Computed values

With DFT-r2SCAN, we obtain for Sr2Rh3PdGa4 [No. 115] an unscreened free-carrier plasma energy ħω_p of 3.83 eV, a lowest bare plasma energy over all polarisations of 3.03 eV, a lowest bulk plasmon energy of 12.66 eV, a −ε1/ε2 at 633 nm of 0.55, a solar-weighted absorptance of an optically thick sample of 36 % and a fraction of daylight transmitted by a 10-nm-thick film of 31 %.
Calculations on an isolated sheet of stannic sulfide (in-plane strain: +3%, biaxial) with DFT-r2SCAN yield a mean nearest-neighbour (NN) spacing of 2.606 Å, a thickness between the outermost atoms of 2.848 Å, a minimum first-shell coordination distance d_min of S of 2.606 Å and a longest S bond length in the first coordination shell of 2.606 Å.
Calculations on SrAgGaAl2 [No. 44] with DFT-r2SCAN yield an unscreened free-carrier plasma energy ħω_p of 5.26 eV, a lowest bare plasma energy over all polarisations of 5.00 eV, a lowest bulk plasmon energy of 12.79 eV, a solar-weighted absorptance of an optically thick sample of 43 %, a fraction of daylight transmitted by a 10-nm-thick film of 23 % and a width of the hyperbolic region of 0.00 eV.
With DFT-r2SCAN, we obtain for Zr2RuAl3 [No. 166] a CIELAB lightness L* of 78, an a* of 2, a b* of 5 and a colour coordinate C* (CIELAB) of 6.
With r2SCAN+rVV10, we obtain for RbAuThSe3 [No. 63] a cell volume per atom of 29.0 Å3/atom.
In experiments on unstrained SrRuO3 (orthorhombic distorted perovskite (GdFeO3 type), Pnma), the saturation moment per atom is 0.28 μB (high-field magnetization). With r2SCAN+SOC, we obtain for tetragonal monostrontium ruthenate [No. 140] (+2% axial strain in the [001] direction) a net magnetic moment μ of 0.40 μB/atom.
Calculations on conduction electrons in tetragonal barium yttrium tantalate with HSE06 + SOC yield a thermoelectric power at 900 K and a carrier density of 1e+18 cm⁻³ of -734 μV/K, a thermoelectric power at 900 K and a carrier density of 1e+19 cm⁻³ of -536 μV/K, a thermoelectric power at 900 K and a carrier density of 1e+20 cm⁻³ of -340 μV/K and a thermoelectric power at 900 K and a carrier density of 1e+21 cm⁻³ of -160 μV/K.
With DFT-r2SCAN, we obtain for a (100) slab of PdNi4 [No. 12] (7.2 Å thick) (remark: doubtful: it includes the strain energy of another functional's geometry) a surface energy of 2.06 J m⁻².
Calculations on barium peroxide (001) covered by potassium oxide (111) with r2SCAN+rVV10 with HSE06 band edges yield a VBO (K2O relative to BaO2) of 2.62 eV and a CBO (K2O relative to BaO2) of 1.98 eV.
In experiments on CuGa0.5Al0.5O2 (alloy, R-3m), the band gap is 2.84 eV (optical absorption). With DD-r2SCANH with spin-orbit coupling, we obtain for ordered CuGa0.5Al0.5O2 [No. 166] a calculated bandgap of 3.32 eV.
With r2SCAN+U, we obtain for ZnMnCr2F8 [No. 12] a single-crystal elastic constant C11 of 152 GPa, a single-crystal elastic constant C12 of 24.6 GPa, a single-crystal elastic constant C13 of 82.3 GPa, a single-crystal elastic constant C22 of 192 GPa, a single-crystal elastic constant C23 of 77.0 GPa and a single-crystal elastic constant C33 of 147 GPa.
With HSE06 + SOC, we obtain for hole transport in B3 zinc monoxide a highest power factor normalised by the relaxation time at 300 K of 21 ×10¹⁰ W/(m K² s), a highest power factor normalised by the relaxation time at 600 K of 56 ×10¹⁰ W/(m K² s) and a highest power factor normalised by the relaxation time at 900 K of 90 ×10¹⁰ W/(m K² s).
Calculations on a (110) slab of LiCaCoH6 [No. 216] (7.1 Å thick) with DFT-HSE06 yield a CBM depth below vacuum of 2.31 eV.
With r2SCAN+U, we obtain for SrLaMnO4 [No. 63] (remark: has imaginary modes; may be too low, without LO-TO splitting) a highest phonon frequency ω_max of 661 1/cm.
Calculations on V6FeGa [No. 200] with DFT-r2SCAN yield an average atomic basin volume of vanadium from Bader analysis of 11.8 Å3, an average atomic basin volume of iron from Bader analysis of 16.2 Å3 and an average atomic basin volume of gallium from Bader analysis of 16.9 Å3.
Calculations on Sc3AlO6 [No. 148] with GW (G0W0 from r2SCAN) yield a calculated smallest direct gap of 7.32 eV, a Z_VBM of 0.78 and a CBM quasiparticle weight Z of 0.80.
With DFT-r2SCAN, we obtain for copper germanium selenide [No. 9] a minimum first-shell coordination distance d_min of Ge of 2.373 Å and a longest Ge bond length in the first coordination shell of 2.505 Å.
Calculations on Sn3Ge2Te6 [No. 166] with r2SCAN+rVV10 (remark: metallic, and in good metals electrons carry most of the heat) yield a ratio of bulk to shear moduli (K/G) of 2.84, a longitudinal speed of sound of 2.94 km s⁻¹, a transverse sound velocity of 1.44 km s⁻¹, an average sound velocity of 1.61 km s⁻¹, a ΘD of 155 K and a minimum lattice contribution to the thermal conductivity of 0.34 W/m-K.
Calculations on CaZn2As2 (0001) on an indium phosphide (111)B substrate with r2SCAN+rVV10 yield a work of separation W_sep of 1.23 J m⁻², a minimum interfacial distance of 2.29 Å and an interfacial dipole of -0.259 eV.
With r2SCAN with HSE06 band edges, we obtain for Se vacancy in YCuSe2 [P2/m] (site 2n at 0.26 0.5 0.17, in the growth that favours it most) a charge-state +2 formation energy (EF at the VB maximum) of 1.79 eV, a charge-state +1 formation energy (EF at the VB maximum) of 2.70 eV, a charge-state 0 formation energy (EF at the VB maximum) of 3.38 eV, a charge-state -1 formation energy (EF at the VB maximum) of 5.15 eV and a charge-state -2 formation energy (EF at the VB maximum) of 7.18 eV.
Calculations on Zn3Ga3Al2 [No. 2] with DFT-r2SCAN yield a CIELAB lightness L* of 94, an a* of 0.00, a b* of -1 and a colour coordinate C* (CIELAB) of 1.
With r2SCAN+U, we obtain for InNpSnCl6 [No. 163] a size of the spin moment per neptunium atom with spin-orbit interaction included of 3.58 Bohr magnetons and a spin contribution to the total magnetic moment with SOC of 3.88 μB per formula unit.
In experiments on AlOCl (Pmmn), the formation enthalpy is -794.8 kJ/mol, or -2.746 eV/atom (powder, 298 K, solution calorimetry). Calculations on aluminum chloride oxide [No. 59] with DFT-PBEsol yield a formation energy of -2.44 eV atom⁻¹.
Calculations on Cu4Al [No. 87] with AM05 (remark: doubtful: it includes the strain energy of another functional's geometry) yield a formation energy of -0.16 eV atom⁻¹.